Computed values

Q: What does r2SCAN give for tetragonal Zn2LiRbO3 [P42/mnm]?
A: The heat capacity at constant volume (50 K) is 30.8 J/(mol K), the heat capacity at constant volume (100 K) is 67.9 J/(mol K), the heat capacity at constant volume (200 K) is 117.6 J/(mol K), the heat capacity at constant volume (298 K) is 142.1 J/(mol K), the heat capacity at constant volume (600 K) is 165.2 J/(mol K) and the heat capacity at constant volume (1000 K) is 170.8 J/(mol K).

Task: estimate the r2SCAN result for Ag3In with Fe on 7 of 15 Ag sites and Al on 1 of 5 In sites (remark: it fails the test of stability).
Answer: relative volume of formation -4.63 %, ΔH_f 0.120 eV/atom and energy relative to the lowest-energy decomposition products 0.19 eV/atom

Q: What does r2SCAN give for orthorhombic FeZr2Y [Immm]?
A: The energy above hull (E_hull) is 165 meV atom⁻¹, the crystal binding energy relative to isolated atoms is 4.95 eV per atom, the DOS at E_F is 0.76 per eV per atom, the band value of the electronic specific heat coefficient is 7.12 mJ/(mol K²) and the density ρ is 6.23 g/cm3.

Q: What does r2SCAN give for Nb6C2N [P-3m1]?
A: The energy above hull (E_hull) is 5 meV atom⁻¹, the crystal binding energy relative to isolated atoms is 7.25 eV per atom, the DOS at E_F is 0.34 per eV per atom, the band value of the electronic specific heat coefficient is 7.20 mJ/(mol K²) and the density ρ is 7.93 g/cm3.

Task: estimate the r2SCAN result for B2 PtHf [Pm-3m].
Answer: energy above hull (E_hull) 212 meV atom⁻¹, crystal binding energy relative to isolated atoms 7.03 eV per atom, DOS at E_F 0.71 per eV per atom, band value of the electronic specific heat coefficient 3.34 mJ/(mol K²), density ρ 17.03 g/cm3 and spin-orbit-corrected formation energy per atom -0.998 eV per atom
As measured, PtHf (Cmcm) has a formation enthalpy of -226 kJ/mol (experimental value quoted from Gachon et al.).

Q: What does PBEsol+DMFT give for MoInO4 [P21/c]?
A: The electronic specific heat coefficient C_el/T is 15.354 mJ/(mol K²).

Q: What does r2SCAN give for tetragonal ZnAg2Mg3 [P4/mmm]?
A: The energy above hull (E_hull) is 20 meV atom⁻¹, the crystal binding energy relative to isolated atoms is 2.22 eV per atom, the DOS at E_F is 0.28 per eV per atom, the band value of the electronic specific heat coefficient is 3.90 mJ/(mol K²) and the density ρ is 5.51 g/cm3.

Task: estimate the PBEsol+DMFT result for TiZn2Sb [I-4m2] (on the lattice of ZrZn2Sb).
Answer: electronic specific heat coefficient C_el/T 6.240 mJ/(mol K²)

Q: What does r2SCAN give for monoclinic AgCa2 [C2/m]?
A: The energy above hull (E_hull) is 18 meV atom⁻¹, the crystal binding energy relative to isolated atoms is 2.56 eV per atom, the DOS at E_F is 0.71 per eV per atom, the band value of the electronic specific heat coefficient is 5.04 mJ/(mol K²) and the density ρ is 3.25 g/cm3.

Q: What does PBEsol+DMFT give for cubic SnIrMnHf [F-43m]?
A: The electronic specific heat coefficient C_el/T is 1.080 mJ/(mol K²).

Q: What does r2SCAN give for triclinic ZrBiBa2O6 [P-1]?
A: The energy above hull (E_hull) is 56 meV atom⁻¹, the crystal binding energy relative to isolated atoms is 5.65 eV per atom, the DOS at E_F is 0.25 per eV per atom, the band value of the electronic specific heat coefficient is 5.9 mJ/(mol K²), the density ρ is 7.08 g/cm3 and the spin-orbit-corrected formation energy per atom is -2.690 eV per atom.

Task: estimate the PBEsol+DMFT result for CoIr3 [I4/mmm].
Answer: electronic specific heat coefficient C_el/T 15.724 mJ/(mol K²)